Simulation summary

With AM05, we obtain for K3RbGe2As4 [Cm] (uniaxial strain ∥ [100]: +2%) a calculated band gap of 0.87 eV.
With r2SCAN meta-GGA, we obtain for magnesium chromium vanadium sulfide (Mg$_2$CrV$_3$S$_8$) [R$\bar{3}$m, No. 166] a main component V$_{zz}$ of the EFG tensor at Mg of 0.23 ×10²¹ V/m², a Mg-site field-gradient asymmetry parameter of 0.00, a magnitude of the Mg quadrupole coupling constant of 1.08 MHz, a highest zero-field quadrupole resonance frequency of the Mg nuclei of 0.325 MHz, a main component V$_{zz}$ of the EFG tensor at Cr of -1.25 ×10²¹ V/m² and a Cr-site field-gradient asymmetry parameter of 0.00.
Calculations on rhodium(III) iodide [C2/m, No. 12] with HSE06 hybrid DFT yield a calculated min. direct gap of 2.01 eV, a bandgap calculated with spin–orbit coupling (SOC) of 1.51 eV and a calculated smallest direct gap including spin–orbit coupling (SOC) of 1.59 eV. In the lab, it shows an optical gap of 1.2 eV (powder).
With r2SCAN+SOC, we obtain for p-type carriers in strontium calcium tungsten oxide (Sr$_2$CaWO$_6$) [Fm$\bar{3}$m, No. 225] a Seebeck coefficient at 300 K and a carrier concentration of 1e+18 cm⁻³ of 744 μV K⁻¹, a Seebeck coefficient at 300 K and a carrier concentration of 1e+19 cm⁻³ of 546 μV K⁻¹, a Seebeck coefficient at 300 K and a carrier concentration of 1e+20 cm⁻³ of 350 μV K⁻¹ and a Seebeck coefficient at 300 K and a carrier concentration of 1e+21 cm⁻³ of 167 μV K⁻¹.
Calculations on L12 LaPd3 [Pm-3m] with HSE06 hybrid DFT yield a DOS within ~0.4 eV of E$_F$ of 0.197 states/eV per atom.
With r2SCAN+rVV10, we obtain for melt-quenched amorphous TiO$_2$-Al$_2$O$_3$-HfO$_2$ (molar ratio 60:25:15) (remark: a learned potential made the glass) a vibrational specific heat (harmonic, T = 100 K) of 0.194 kJ/(kg K), a vibrational specific heat (harmonic, T = 150 K) of 0.323 kJ/(kg K), a vibrational specific heat (harmonic, T = 200 K) of 0.432 kJ/(kg K), a vibrational specific heat (harmonic, T = 250 K) of 0.517 kJ/(kg K), a vibrational specific heat (harmonic, T = 300 K) of 0.581 kJ/(kg K) and a vibrational specific heat (harmonic, T = 400 K) of 0.667 kJ/(kg K).
With G₀W₀@r2SCAN, we obtain for H2SiCO [Cmc21] (gap: G0W0, wavelength: 193, thickness: 500) a one-shot GW gap E$_g$ to which the spectrum is adjusted of 7.57 eV.
With r2SCAN+rVV10 with HSE06 band edges, we obtain for a sulfur vacancy defect in C$_4$H$_7$ClN$_2$Na$_2$O$_4$S [Imma, No. 74] (in equilibrium with the competing phases the host would decompose into) a defect formation energy E^f for a mid-gap Fermi level of 1.79 eV.
With r2SCAN meta-GGA, we obtain for the Ni-Pd-Sn compound NiPd$_2$Sn$_4$ [Cm, No. 8] (biaxially strained by -4.5% in the (010) plane) a distance from Ni to its farthest first-shell neighbor of 2.797 Å and an out-of-plane strain normal to (010) of 5.199 %.
With r2SCAN meta-GGA, we obtain for the Mg-Ru-Zn compound MgRuZn$_2$ [P4/mmm, No. 123] a cell volume per atom of 14.3 Å^3/atom.
With r2SCAN meta-GGA, we obtain for the Sr-Mg-Ga compound SrMg$_6$Ga$_4$ [P$\bar{6}$m2, No. 187] a modulus of rigidity (G) of 29.0 GPa, a Young's modulus (Y) of 72.2 GPa, a lateral contraction ratio ν of 0.24, a ρ$_{calc}$ of 3.56 g/cc, a hydrostatic bulk modulus of 46.8 GPa and an A^U of 0.62.
With HSE06 hybrid DFT, we obtain for lithium lanthanum manganese oxide (LiLa$_4$Mn$_3$O$_{12}$) [P$\bar{1}$, No. 2] a calculated band gap in one spin channel of 4.12 eV.
With HSE06+SOC, we obtain for electrons as charge carriers in Ge$_7$Si$_9$ [Pm, No. 6] a (S²σ/τ)_max at T = 300 K subject to abs(S) ≥ 100 μV/K of 10 ×10¹⁰ W/(m K² s).
With r2SCAN meta-GGA, we obtain for the Sc-Mg-Zn-Sn compound ScMgZnSn [Pmmm, No. 47] a modulus of rigidity (G) of 50.6 GPa, a Young's modulus (Y) of 122 GPa, a lateral contraction ratio ν of 0.21, a ρ$_{calc}$ of 5.30 g/cc, a hydrostatic bulk modulus of 68.3 GPa and an A^U of 0.19.
Calculations on a (023) slab of Zr$_4$GeN$_2$ [Cmcm, No. 63] with r2SCAN meta-GGA yield a WF of 3.39 eV.
With r2SCAN meta-GGA, we obtain for EuMoO4F [P21/c] (at 600 K) a lattice heat conductivity of 1.3 W/mK, a phonon thermal conductivity of the isotopically pure crystal of 1.3 W/mK, a κ$_L$ at 100 nm grain size of 1.2 W/mK, a lattice contribution to the thermal diffusivity of 0.51 mm²/s, a heat capacity at constant volume (C$_v$) of 2.62 MJ/(m³ K) and a heat-capacity-weighted relative anharmonic linewidth (% of phonon frequency) of 7.5.
Calculations on TiCuAl2 [P4/mmm] with DFT (PBEsol) (remark: without LO-TO splitting) yield a highest-frequency Γ mode without LO–TO splitting of 382 cm-1.
With r2SCAN meta-GGA, we obtain for the Sr-In-Ga compound Sr$_6$In$_5$Ga [Cmmm, No. 65] a reflectance at 450 nm of 62 %, a reflectance at 550 nm of 51 %, a reflectance at 633 nm of 66 % and a reflectance at 650 nm of 67 %.
With r2SCAN meta-GGA, we obtain for the Zr-Mn-Zn compound Zr$_2$MnZn [P4/mmm, No. 123] a Curie temp. of 852 K, a magnetic transition temperature from mean-field theory (MFT) of 1030 K and a Curie-Weiss temperature θ$_{CW}$ of 1030 K.
With HSE06 hybrid DFT, we obtain for the (011) surface of α-SnS [Pnma] (ending in S over Sn, from the bulk band edges) a surface ionization energy of 5.00 eV. Measurements on SnS (Pnma) find a surface ionisation energy of 4.71 eV (single crystal, 300 K, XPS).
Calculations on a neutral hafnium vacancy defect (next to 8 Zn) in Hf-Ir-Zn compound Hf$_4$IrZn$_3$ [Pmmm, No. 47] (relative to the pure elements, supercell of 32 atoms) with MS-B86bl (remark: doubtful: it includes the strain energy of another functional's geometry) yield a formation enthalpy of 1.37 eV.
Calculations on Be$_2$Mn$_2$Ba$_2$As$_2$Te$_3$ [I$\bar{4}$m2, No. 119] with HSE06 hybrid DFT yield a calculated min. direct gap of 1.25 eV and a bandgap calculated with spin–orbit coupling (SOC) of 1.11 eV.
Calculations on lanthanum copper zinc arsenide (La$_3$Cu$_2$Zn$_2$As$_4$) [P$\bar{3}$m1, No. 164] with r2SCAN meta-GGA yield an ε$_2$ at 0.5 eV excluding the intraband (Drude) term of 5.1, an ε$_2$ at 0.75 eV excluding the intraband (Drude) term of 2.9, an ε$_2$ at 1 eV excluding the intraband (Drude) term of 4.8, an ε$_2$ at 1.25 eV excluding the intraband (Drude) term of 9.9, an ε$_2$ at 1.5 eV excluding the intraband (Drude) term of 15 and an ε$_2$ at 2 eV excluding the intraband (Drude) term of 12.
Calculations on LiCa2AuN2 [P4_2/mnm, #136] with r2SCAN+SOC yield a valence-band spin splitting of 0.00 meV, a coefficient α of the SOC-induced valence-band spin splitting of 0.00 eV Å, a spin splitting of the conduction band of 0.00 meV and a spin-splitting coefficient α$_{CB}$ of 0.00 eV Å.
With r2SCAN+rVV10, we obtain for C$_{32}$H$_{30}$N$_2$O$_8$ [P1, No. 1] a valence-band separation E$_{v1}$ − E$_{v2}$ of 0.29 eV.
Calculations on Zn$_4$Hg$_2$S$_3$Se$_3$ [P3m1, No. 156] (uniaxial [0001] strain of +1%) with DFT (PBEsol) yield a frequency of the lowest Γ-point optical mode (negative values denote imaginary frequencies) of 22.22 cm-1.
With HSE06+SOC, we obtain for ZnSe0.9375Te0.0625/Si0.125Ge0.875 on GaAs(110) (remark: this method failed a lab check: barrier for electrons) a conduction band discontinuity ΔE$_c$ (positive if higher in Si$_{0.125}$Ge$_{0.875}$) of -0.088 eV.
With r2SCAN+rVV10 with HSE06 band edges, we obtain for rhombohedral RbNdS$_2$ (10$\bar{1}$4) on a tetragonal La$_2$O$_2$Te (103) substrate (remark: 4f levels left out) a valence band discontinuity ΔE$_v$ (positive if higher in RbNdS$_2$) of -1.35 eV and a conduction band discontinuity ΔE$_c$ (positive if higher in RbNdS$_2$) of -0.895 eV.
Calculations on silver manganese palladium oxide (AgMnPdO$_4$) [Imma, No. 74] with r2SCAN+U shifted to the HSE06 gap yield a calculated absorption threshold measured from the band-gap energy of 0.49 eV, a threshold energy for direct absorption of 10 per micrometer of 2.04 eV, an absorption coefficient at 589 nm from direct transitions of 9.0 per μm and a theoretical maximum power conversion efficiency of a 0.5 μm thick solar cell from direct absorption of 16.9 %.
With r2SCANh, we obtain for CaHf2TaO6 [Immm] a calculated min. direct gap of 2.05 eV, a ρ$_{calc}$ of 8.82 g/cc and a formation energy with respect to competing phases of -19 meV/atom.
With SevenNet-0 (machine-learned potential), we obtain for neodymium nickel silicide (NdNiSi$_3$) [I4mm, No. 107] a cell volume per atom of 16.5 Å^3/atom.
Calculations on Zr2Si [I4/mcm] with r2SCAN meta-GGA yield a main component V$_{zz}$ of the EFG tensor at Zr of 4.56 ×10²¹ V/m², a Zr-site field-gradient asymmetry parameter of 0.05, a magnitude of the Zr quadrupole coupling constant of 19.4 MHz, a highest zero-field quadrupole resonance frequency of the Zr nuclei of 5.82 MHz, a main component V$_{zz}$ of the EFG tensor at Si of 4.74 ×10²¹ V/m² and a Si-site field-gradient asymmetry parameter of 0.00.